Computed values

| formula | symmetry | theory | result | measured |
|---|---|---|---|---|
| Al7 Fe5 Zr1 | Imm2 | DFT-r2SCAN | on-site magnetic moment m_Zr -0.18 μ_B | - |
| NiPt | P-6m2 | DFT-r2SCAN | on-site magnetic moment m_Ni 0.95 μ_B; on-site magnetic moment m_Pt 0.32 μ_B | Ni0.5Pt0.5 (alloy, Fm-3m): ordered moment = 0.28 μB (for Ni, magnetic diffuse neutron scattering), ordered moment = 0.17 μB (for Pt, magnetic diffuse neutron scattering) |
| Co5 Rh1 | Cmmm | DFT-r2SCAN | on-site magnetic moment m_Rh 0.87 μ_B | - |
| Cs5 Pt1 Sb2 | R-3m | r2SCAN+rVV10 | on-site magnetic moment m_Pt 0.28 μ_B; on-site magnetic moment m_Sb 0.08 μ_B | - |
| C28H22CuF12N8OP2 | C2 | r2SCAN+rVV10 | on-site magnetic moment m_Cu 0.63 μ_B | - |
| Cl4 Cr1 Cs2 | Cmce | r2SCAN+U+rVV10 | on-site magnetic moment m_Cr 3.47 μ_B | - |
| Mo1 Ni2 Rh6 | C2/m | DFT-r2SCAN | on-site magnetic moment m_Mo -0.11 μ_B; on-site magnetic moment m_Ni 0.43 μ_B | - |
| Bi2 Ni1 O6 Tc1 | P21/c | r2SCAN+U | on-site magnetic moment m_Ni -1.68 μ_B; on-site magnetic moment m_Tc 1.66 μ_B | - |
| Mn2AsO6 | P42/mnm | r2SCAN+U | on-site magnetic moment m_Mn 3.09 μ_B; on-site magnetic moment m_As 0.03 μ_B | - |
| Ag1 O4 Se1 | C2/c | DFT-r2SCAN | on-site magnetic moment m_Ag 0.49 μ_B | - |
| Au1 Ba5 O1 | C2/c | DFT-r2SCAN | on-site magnetic moment m_Au -0.03 μ_B | - |
| KPb2NpBr8 | P2/m | r2SCAN+rVV10 | on-site magnetic moment m_Np 3.75 μ_B | - |
| K4 La3 Np1 Se8 | R-3m | r2SCAN+rVV10 | on-site magnetic moment m_Np 3.74 μ_B | - |
| Al13 Cr4 Ge4 | F-43m | DFT-r2SCAN | on-site magnetic moment m_Cr 0.65 μ_B | - |
| YMnCo4 | F-43m | DFT-r2SCAN | on-site magnetic moment m_Y -0.26 μ_B; on-site magnetic moment m_Mn 3.95 μ_B; on-site magnetic moment m_Co 1.82 μ_B | - |
| Ga1 La5 Zn2 | I4/mcm | DFT-r2SCAN | on-site magnetic moment m_Ga -0.04 μ_B | - |
| Fe3Ni4Al | I4/mmm | DFT-r2SCAN | on-site magnetic moment m_Ni 0.68 μ_B; on-site magnetic moment m_Al -0.07 μ_B | - |
| Sc4FeCo | P4/mmm | DFT-r2SCAN | on-site magnetic moment m_Fe 2.18 μ_B; on-site magnetic moment m_Co 1.40 μ_B | - |
| CaPuBr6 | R-3 | r2SCAN+rVV10 | on-site magnetic moment m_Pu 4.03 μ_B; on-site magnetic moment m_Br -0.04 μ_B | - |
| Eu2 Si1 | Pnma | DFT-r2SCAN | on-site magnetic moment m_Si -0.21 μ_B | - |
| Fe3 O1 Rh1 | Pm-3m | DFT-r2SCAN | on-site magnetic moment m_Fe 2.83 μ_B; on-site magnetic moment m_Rh 0.90 μ_B; on-site magnetic moment m_O 0.09 μ_B | - |
| Ag1 Al1 Sc1 | P-6m2 | DFT-r2SCAN | on-site magnetic moment m_Sc 0.15 μ_B | - |
| Sc5Ni2Sn | I4/mcm | DFT-r2SCAN | on-site magnetic moment m_Ni -0.05 μ_B | - |
| Li3 Mn1 O4 | Pmn21 | r2SCAN+U | on-site magnetic moment m_Mn 1.58 μ_B | - |